DFT results

monoclinic ZnGeO$_{3}$ (P2$_{1}$/m, no. 11); SCAN+rVV10; calculated direct band gap 2.125 eV
Sr2CaRh4Sb3 (P-4m2); DFT (r2SCAN); bare Drude plasma energy 2.69 eV; lowest principal unscreened plasma frequency 2.58 eV; lowest plasmon frequency 13.44 eV; total solar absorptance of an opaque surface 49 %; VLT (10 nm film) 36 %; width of the photon-energy range with hyperbolic dispersion 0.00 eV
anti-Ruddlesden–Popper Ca$_{4}$Bi$_{2}$O(001) on a cubic AlAs(110) substrate; r2SCAN+rVV10; work of separation 0.44 J/m^2; shortest nearest-neighbour distance across the interface 2.88 Å; interface dipole barrier -0.71 eV
Si2GeO6 (Cm); DFT (r2SCAN); maximum zone-centre vibrational frequency of the computational cell 937.9 1/cm; mixing enthalpy with respect to C2/m GeO$_{2}$ and C2/m SiO$_{2}$ 24.53 meV per atom
triclinic C$_{10}$H$_{13}$NO$_{5}$ (P-1, no. 2); r2SCAN+rVV10 shifted to the HSE06 gap; 589 nm refractive index along an indicatrix axis inclined at 33° to b 1.52; refractive index at 589 nm in a direction 4° from the a axis 1.91; refractive index n for 589 nm light polarised at 31° to the c axis 2.09
trigonal ordered Mg$_{0.5}$Hg$_{0.5}$Se (P3m1, no. 156); r2SCAN+rVV10; bulk modulus B 51 GPa
Ag5IO6 (R-3c), on the r2SCAN structure; G0W0 and the Wannier-Mott model, for the lowest exciton, which may be dark or indirect (remark: with the binding by the Wannier–Mott model); calculated E$_{g}$ (optical) 0.95 eV [experimental value: band gap 1.4 eV (optical)]
Ti3PdN (I4/mcm); DFT (r2SCAN); absorption cross section per unit volume of a small sphere in water from 400 to 700 nm 14 μm²/μm³; absorption cross section per unit volume of a small sphere in water from 700 to 1350 nm 4.6 μm²/μm³
triclinic C$_{9}$H$_{14}$ClNO$_{4}$S$_{2}$ (P-1, no. 2); r2SCAN+rVV10; dE_g/dP -58.2 meV/GPa; calculated dE_g/d ln V 0.71 eV; calculated slope of the minimum direct gap vs. ln(V/V$_{0}$) 0.47 eV; bulk modulus (K) 12.2 GPa
tetragonal Sr$_{2}$Pt$_{4}$SnAs$_{3}$ (P-4m2, no. 115); DFT (r2SCAN); Sr 4d partial density of states at the Fermi level per eV per Sr atom 0.42; Pt 5d partial density of states at the Fermi level per eV per Pt atom 0.51; Sn 5s partial density of states at the Fermi level per eV per Sn atom 0.14; Sn 5p partial density of states at the Fermi level per eV per Sn atom 0.46; As 4s partial density of states at the Fermi level per eV per As atom 0.096; As 4p partial density of states at the Fermi level per eV per As atom 0.56
trigonal FeIr$_{2}$ (P-3m1, no. 164); DFT (r2SCAN); formation energy per atom 0.0 eV per atom
monoclinic FeNi$_{3}$Rh$_{2}$ (C2/m, no. 12); DFT (r2SCAN); log-log slope of magnetic moment versus volume 0.69; bulk modulus (K) 216 GPa
monoclinic ScSbO$_{4}$ (P2$_{1}$/c, no. 14); Boltzmann equation in r2SCAN; proportion of κ$_{L}$ due to wave-like phonon tunnelling at room temperature (Boltzmann equation, r2SCAN) 2.00 %; κ$_{ph}$ anisotropy ratio (max/min, 300 K, r2SCAN-BTE) 1.21; smallest principal value of the lattice thermal conductivity tensor at room temperature from the Boltzmann transport equation with r²SCAN 19.88 W m⁻¹ K⁻¹; r2SCAN BTE mode-averaged phonon linewidth normalized by frequency at room temperature 1.10 %; lattice thermal conductivity (κ$_{xx}$ + κ$_{yy}$ + κ$_{zz}$)/3 at room temperature (r2SCAN, BTE) 21.25 W m⁻¹ K⁻¹
UO2(H2PO2)2·H2O (P21/c); r2SCAN+rVV10 (remark: without LO-TO splitting); highest optical phonon frequency at Γ 3565 1/cm
orthorhombic ZrMn$_{2}$Al$_{10}$ (Cmcm, no. 63); DFT (r2SCAN); formation energy per atom -0.2 eV per atom
scheelite-type LuVO$_{4}$ (I4$_{1}$/a, no. 88), vanadium interstitial, at the chemical potential limit most favorable to the defect; r2SCAN with HSE06 band edges; formation energy (charge +5, Fermi level at VBM) -8.56 eV; formation energy (charge +4, Fermi level at VBM) -7.45 eV; formation energy (charge +3, Fermi level at VBM) -6.04 eV; formation energy (charge +2, Fermi level at VBM) -3.93 eV; formation energy (charge +1, Fermi level at VBM) -1.23 eV; formation energy (charge 0, Fermi level at VBM) 1.87 eV
monoclinic Ca$_{2}$Ti$_{2}$SnO$_{8}$ (C2/m, no. 12), -1.5% strain applied along the [001] axis; r2SCAN+D3(BJ)-ATM; E$_{strain}$ 1.779 meV per atom; uniaxial stress (tension positive) -2.935 GPa
Ca2CeHfN4 (P2/m); r2SCAN shifted to the HSE06 gap; calculated absorption onset relative to the band gap 0.12 eV; direct-transition absorption onset at α = 10 × 10⁴ cm⁻¹ 2.40 eV; coefficient of direct absorption for 589 nm light 2.6 per μm; ideal solar cell efficiency for a 0.5 μm thick absorber with direct absorption only 23.0 %
U2RuPt3Si4 (P-4m2); DFT (r2SCAN); occupation n_6d per U atom 2.7; DOS-weighted average of E − E$_{F}$ over occupied U 6d states -3.34 eV; occupation n_5f per U atom 2.9; DOS-weighted average of E − E$_{F}$ over occupied U 5f states -0.68 eV; occupation n_4d per Ru atom 7.4; DOS-weighted average of E − E$_{F}$ over occupied Ru 4d states -2.76 eV
monoclinic Mg$_{2}$MnTa$_{2}$O$_{8}$ (C2/c, no. 15); r2SCAN+U; formation energy relative to the convex hull 9 meV per atom; crystallographic density D$_{x}$ 6.64 g/cm3; formation enthalpy with spin-orbit coupling -3.025 eV per atom
kesterite Ag$_{2}$ZnSiSe$_{4}$, F on the Se site (F$_{\mathrm{Se}}$), at the chemical potential limit most favorable to the defect; r2SCAN with HSE06 band edges; formation energy (charge +1, Fermi level at VBM) 0.32 eV; formation energy (charge -1, Fermi level at VBM) 3.84 eV
rhombohedral Lu$_{2}$AlCr$_{6}$N$_{9}$ (R-3, no. 148); hybrid DFT (HSE06); site magnetic moment (max.) 2.47 Bohr magnetons; saturation magnetic polarisation J$_{s}$ 0.00 T; energy of the lowest non-ferromagnetic order relative to the ferromagnetic state -153 meV per magnetic atom
triclinic C$_{16}$H$_{38}$I$_{2}$N$_{4}$O$_{2}$ (P-1, no. 2); r2SCAN+rVV10; bulk modulus B 13 GPa
cubic AlV$_{4}$Te$_{8}$ (F-43m, no. 216); r2SCAN+rVV10; formation energy relative to the convex hull 19 meV per atom; crystal binding energy relative to isolated atoms 3.89 eV per atom; crystallographic density D$_{x}$ 6.08 g/cm3; formation enthalpy with spin-orbit coupling -0.537 eV per atom
cubic La$_{3}$Au$_{3}$Bi$_{4}$ (I-43d, no. 220), Au interstitial (Au$_{\mathrm{i}}$); DD-RSH-CAM; transition level ε(+/0) measured from the VBM 0.57 eV; transition level ε(+/0) measured down from the CBM 0.00 eV
C40 NbGe$_{2}$(10-10) on a tetragonal BaTiO$_{3}$(110) substrate; r2SCAN+rVV10; shortest nearest-neighbour distance across the interface 1.89 Å; interface dipole barrier -0.128 eV
ZnTi(BO3)2 (P21/c), Zn on Ti's site, in the growth that favours it most; r2SCAN with HSE06 band edges (remark: further charges may be stable); defect formation energy E^f for a mid-gap Fermi level 1.96 eV
tetragonal MgZr$_{2}$In$_{2}$ (P4/mbm, no. 127); DFT (r2SCAN); interband ε$_{2}$ at 3 eV 11; interband ε$_{2}$ at 5 eV 10
triclinic C$_{16}$H$_{12}$FeO$_{2}$Se (P-1, no. 2); r2SCAN+rVV10; conduction-band effective mass at 3° to the b direction 1.2 mₑ; electron effective mass m$_{e}$* at 30° to [101] 10 mₑ
α-Na$_{2}$S$_{2}$; r2SCAN+SOC (remark: The undoped crystal's own electrons and holes change the coefficient by 10 μV/K or more up to 10¹⁸ per cm³ at 900 K, and the second set's often at heavier doping and lower temperature too. Those values hang on the gap, and on giving electrons and holes the same relaxation time. r2SCAN usually makes a gap too narrow. HSE06 gives these bands a gap of 1.89 eV); 600 K thermoelectric power (TEP) without doping -631 μV K⁻¹; 900 K thermoelectric power (TEP) without doping -472 μV K⁻¹
triclinic C$_{20}$H$_{22}$N$_{2}$NiO$_{10}$S$_{2}$ (P-1, no. 2); r2SCAN+rVV10 shifted to the HSE06 gap; long-wavelength refractive index 1.76; ε$_{∞}$ 3.09; refractive index at 589 nm 1.81; birefringence Δn at long wavelengths 0.365; birefringence Δn at 589 nm 0.417; Abbe number 20
monoclinic ordered Sr$_{0.5}$Ca$_{0.5}$N (C2/m, no. 12); DFT (r2SCAN); net spin moment 0.0 μB/atom